DFT results

Formula; Space group; System; measured; Functional; Result
GaIn₂SSe₂; P3m1, #156; under +2.4% shear between [1-100] and [0001]; -; r2SCAN+D4; calculated minimum vertical band gap 0.976 eV
MgGeP₂ (magnesium germanium phosphide); P-4m2, #115; -; MgGeP2 (sphalerite, F-43m): band gap = 2.0 eV; GGA-PBEsol; calculated minimum vertical band gap 0.213 eV
MgCdS2; Pmc21; -; -; HSE; calculated minimum vertical band gap 3.268 eV
BaO₈Sc₄Sr; F-43m, #216; -; -; LDA; calculated minimum vertical band gap 3.680 eV
RuTeTi; F-43m, #216; -; -; B3LYP; calculated minimum vertical band gap 2.473 eV
S₂SnZn; R3m, #160; -; -; rev-vdW-DF2; calculated minimum vertical band gap 1.066 eV
BrPdS; C2/m, #12; -; -; GW (G0W0 from PBE); calculated minimum vertical band gap 1.647 eV
Sn3S2Se4; P3m1; -; -; r2SCAN+D3(BJ); calculated minimum vertical band gap 1.303 eV
C₄H₆N₄O₃Se₂; P-1, #2; -2.4% equibiaxial strain in (100), other strain components zero; -; rVV10; calculated minimum vertical band gap 2.935 eV
As₄S₈Si; F-43m, #216; at 2 GPa; -; HSE; calculated minimum vertical band gap 2.384 eV
CsRb2MgBr5; Immm; (100) surface, 5.2 Å film; -; HISS; calculated minimum vertical band gap 5.275 eV
B₂HfO₆Pb; R-3, #148; -; -; HSE; "calculated minimum vertical band gap 5.861 eV; hole effective mass m_h* harmonically averaged over directions 1.483 m_e"
LuO₆ScY₂; P-6m2, #187; -; -; HSEsol+SOC; "calculated minimum vertical band gap 4.862 eV; hole effective mass m_h* harmonically averaged over directions 0.941 m_e"
LiAlI₄ (lithium tetraiodoaluminate); I-4, #82; -; -; DD-RSH-CAM; calculated minimum vertical band gap 6.164 eV
YScO₃ (yttrium scandate); R3c, #161; -; -; DD-r2SCANH; calculated minimum vertical band gap 7.082 eV
GeMg₂O₆Sn; R3, #146; -; -; HSE; calculated minimum vertical band gap 5.258 eV
GeLaO₆Ta; P-31c, #163; -; -; MVS; calculated minimum vertical band gap 4.569 eV
Ca₄ClHN₂; R-3m, #166; -; -; HSE; calculated minimum vertical band gap 3.231 eV
rocksalt magnesium telluride; -; +1.5% (001) biaxial strain; unstrained MgTe (F-43m): band gap = 3.6 eV; HSE; calculated minimum vertical band gap 2.830 eV
InGaBP3; P63mc; -1% biaxial strain in the (0001) plane; -; HSE; "calculated minimum vertical band gap 0.721 eV; strain energy 2.262 meV/atom; mean in-plane normal stress in the tension-positive convention -1.943 GPa"
RbLiCd3O4; Cm; -0.5% uniaxial strain along [010]; -; DD-r2SCANH; calculated minimum vertical band gap 2.886 eV
triclinic tetrathiafulvalene (C₆H₄S₄); -; at 4.5 GPa; -; HSE06+D3; "calculated minimum vertical band gap 2.266 eV; hole effective mass m_h* harmonically averaged over directions 1.623 m_e"
Cd₄HgS₄Te; Cm, #8; -; -; MS1; calculated minimum vertical band gap 0.435 eV
MgPb₃S₄; P4/mmm, #123; +3% (001) biaxial strain; -; SCAN0; calculated minimum vertical band gap 1.788 eV
Ba₂BrInO₃; P4/nmm, #129; +2% (001) biaxial strain; -; GW (G0W0 from HSE06); calculated minimum vertical band gap 4.163 eV
GeI₂ (germanium diiodide); P3m1, #156; -; GeI2 (P-3m1): band gap = 2.59 eV (optical measurement); AK13; calculated minimum vertical band gap 2.692 eV
C₂₉H₂₃OP; Cc, #9; at 1 GPa; -; HSE06+D3(BJ); calculated minimum vertical band gap 4.513 eV
FeGeHfRu; F-43m, #216; lattice fixed to that of TiRuFeGe; -; HSE; "calculated minimum vertical band gap 1.370 eV; largest local magnetic moment (spin contribution) 0.000 μB; median optical transition energy 4.188 eV"
ScNbO4; C2/m; +0.8% biaxial strain in the (001) plane; unstrained ScNbO4 (monoclinic wolframite-type, P2/c): band gap = 4.8 eV (powder, UV-vis diffuse reflectance); DSH; calculated minimum vertical band gap 6.730 eV
C₂N₂ (cyanogen); Pbca, #61; at 2 GPa; -; HSE06+D3; calculated minimum vertical band gap 5.772 eV
C₆H₁₄N₄O₄Se₂; P-1, #2; -; -; HSE06+D3(BJ); calculated minimum vertical band gap 3.263 eV
BaCaOSb₂Sr₂; I4mm, #107; -; -; LDA; calculated minimum vertical band gap 0.850 eV